crystal & symmetry & case & method & remark & result & expt. \\
\hline
Ti3PSe3 & I4_132 & - & r²SCAN & - & electric field gradient (EFG) V_zz at titanium nuclei -1.08 ×10²¹ V/m²; EFG asymmetry parameter η at the Ti site 0.77; magnitude of the Ti quadrupole coupling constant 6.47 MHz; highest Ti NQR frequency 1.30 MHz; electric field gradient (EFG) V_zz at phosphorus nuclei 0.03 ×10²¹ V/m²; electric field gradient (EFG) V_zz at selenium nuclei 8.61 ×10²¹ V/m² & - \\
LiCuO2 & C2/m & - & r²SCAN & - & average QTAIM charge of Li 0.91 e; average QTAIM charge of Cu 1.27 e; average QTAIM charge of O -1.09 e & - \\
Sr2CuNiN2 & Pmmm & - & r²SCAN & - & imaginary part of the interband dielectric function at 3 eV 5.3; imaginary part of the interband dielectric function at 5 eV 4.9 & - \\
Cu5Ni7 & P3m1 & - & BLYP & - & net spin moment 0.25 μB per atom & - \\
BaAlSbSe4 & P2_1/m & - & r2SCAN+rVV10 & - & incompressibility 22 GPa & - \\
CoTi2WN5 & P-1 & - & r²SCAN & - & calculated lowest direct bandgap 0.61 eV & - \\
SrPdVO5 & P-1 & - & r²SCAN & - & phonon cutoff frequency 935 1/cm; ω_LO,max at Γ 915 1/cm; ⟨ω_ph⟩ 357 1/cm; Debye temperature from the first moment of the phonon density of states 685 K; largest phonon DOS gap 71 1/cm; vibrational zero-point energy 66.4 meV/atom & - \\
BaCu3Ga5 & R-3m & - & r²SCAN & - & density 6.90 g cm⁻³; E_hull (compound itself excluded from the hull) 153 meV/atom; cohesion energy 3.28 eV/atom; DOS at E_F 0.34 per eV per atom & - \\
SrVO3 & P21/m & - & MACE-MPA-0 (machine-learned potential) & doubtful: it relaxed to a cell whose proportions differ from the given one's by over 8% & V/N 16.6 Å³ per atom & SrVO3 (Pm-3m): volume 11.32 Å³/atom (diffraction) \\
CeSn3 & Pm-3m & - & r²SCAN & - & net spin moment 0.26 μB per atom & - \\
C9H9NO4 & P-1 & - & r2SCAN+rVV10 & - & incompressibility 12 GPa & - \\
SrS3O10 & P2_1/c & - & r²SCAN & - & electric field gradient (EFG) V_zz at strontium nuclei 2.51 ×10²¹ V/m²; EFG asymmetry parameter η at the Sr site 0.85; magnitude of the Sr quadrupole coupling constant 18.5 MHz; highest Sr NQR frequency 2.90 MHz & - \\
CsInNpCl6 & P312 & - & r2SCAN+U & - & saturation magnetic polarisation J_s 0.097 T & - \\
BaTi2O5 & C2/m & pressurized to 12 GPa & r2SCANh & - & calculated lowest direct bandgap 3.619 eV & - \\
Co3AgCu4 & Pmm2 & - & SevenNet-l3i5 (machine-learned potential) & - & incompressibility 163 GPa & - \\
Ca2PdCu3Ge4 & P-4m2 & - & r²SCAN & - & calculated E_gap 0.00 eV & - \\